DFT results

BaCdPt (P4/nmm) (+2.4% biaxial strain parallel to (001)) was studied in HSE06, where its theoretical electronic band gap equals 0.00 eV.

Ga2AlN3 (P-4m2) was studied in r2SCAN, where its theoretical electronic band gap equals 2.50 eV. Experiment gives Ga2AlN3 (alloy, P63mc) a band gap of 4.09 eV (film, photoluminescence peak).

Sr2CuO3 (Immm) was studied in optB88-vdW, where its theoretical electronic band gap equals 0.00 eV. Experimentally, it has a band gap of 1.5 eV (single-chain cuprate).

Within HSE06, CaIn2O4 (Cmcm) (+0.5% biaxial strain in the (100) plane) is found to have a theoretical electronic band gap of 3.17 eV. Experimentally, unstrained CaIn2O4 (Pnma) has a band gap of 3.2 eV (powder, approximate, RuO2-loaded photocatalyst).

Pt2Cu2Mn (R-3m) was studied in HISS (remark: not the ground state), where its theoretical electronic band gap equals 0.00 eV.

Within HSE06, MgZn2Be3S6 (Pc) is found to have a theoretical electronic band gap of 4.74 eV.

Rb2PbBr3Cl (Immm) was studied in r2SCAN+rVV10, where its theoretical electronic band gap equals 2.54 eV.

La5YAu4Cd2 (I4mm) (on the lattice of La5YAu4Zn2) was studied in PBEsol, where its theoretical electronic band gap equals 0.00 eV.

Within HSE06, MgCd2O3 (P-3m1) is found to have a theoretical electronic band gap of 2.09 eV.

The (100) surface of K2CdSnS4 (I-4) (7.2 Å film) was studied in PBEsol, where its theoretical electronic band gap equals 1.92 eV. In experiments on bulk K2CdSnS4 (monoclinic), the band gap is 2.2 eV.

K3Mg2PaO6 (C2/m) was studied in HSE06, where its theoretical electronic band gap equals 5.26 eV.

Within HSE06, Cs2EuF6 (P-3m1) is found to have a theoretical electronic band gap of 2.03 eV.

rock-salt TiC (Fm-3m) was studied in HSE06, where its theoretical electronic band gap equals 0.00 eV.

Within r2SCAN+U+rVV10, CuGeO3 (I4_1/amd) is found to have a theoretical electronic band gap of 2.49 eV. In the lab, CuGeO3 (Pmma) shows an optical gap of 3.5 eV (roughly, at an unstated temperature, from the absorption edge).

KFeO2 (P31c) was studied in r2SCAN, where its theoretical electronic band gap equals 2.33 eV.

BeInAlTe4 (I-4) was studied in rVV10, where its theoretical electronic band gap equals 0.69 eV.

Hf3Co5B2 (P4/mbm) was studied in r2SCAN, where its theoretical electronic band gap equals 0.00 eV.

Within r2SCAN, NpPu6O12 (R-3) is found to have a theoretical electronic band gap of 0.00 eV.

Sr2BiTaO6 (P2_1/c) was studied in HSE06, where its theoretical electronic band gap equals 3.52 eV.

Within HSE06, NbO (P-6m2) is found to have a theoretical electronic band gap of 0.00 eV. Measurements on NbO (phase not stated) find a band gap of 0 eV (a metal, no gap).

Within r2SCAN+U, A-site-ordered BaNdMn2O6 (remark: 4f levels left out) is found to have a theoretical electronic band gap of 0.00 eV.

Ga2Al3NP4 (R3m) (at the lattice parameters of Ga2Al3NAs4) was studied in HSE06, where its theoretical electronic band gap equals 0.80 eV.

Cu2MnSiSSe3 (Cm) was studied in LC-ωPBE, where its theoretical electronic band gap equals 6.74 eV.

PTeS3 (P2_1/c) was studied in HSE06, where its theoretical electronic band gap equals 1.77 eV.

Within HSE06, CaCu3MnRu3O12 (R-3) is found to have a theoretical electronic band gap of 0.31 eV.

Na2GeP2 (Ibam) was studied in r2SCAN, where its theoretical electronic band gap equals 0.93 eV.

Within r2SCAN, Na2FeO2 (P-3m1) (remark: not the ground state) is found to have a theoretical electronic band gap of 0.00 eV.

Within HSE06, C16H10Br2F4N2 (P-1) is found to have a theoretical electronic band gap of 3.80 eV.

Within LDA, Cu3Ge(111) (Pm-3m) (14.8 Å thick film) is found to have a theoretical electronic band gap of 0.00 eV.

Y5W2O12 (C2/m) was studied in r2SCAN+U, where its theoretical electronic band gap equals 1.26 eV.

tungstenite (WS2) (P6_3/mmc) was studied in GW (G0W0@r2SCAN), where its theoretical electronic band gap equals 1.51 eV. In the lab, WS2 (P63/mmc) shows a band gap of 1.4 eV (2H, bulk, indirect).

Within r2SCAN, NaTa3N4 (Pnnm) (no spin) is found to have a theoretical electronic band gap of 0.00 eV.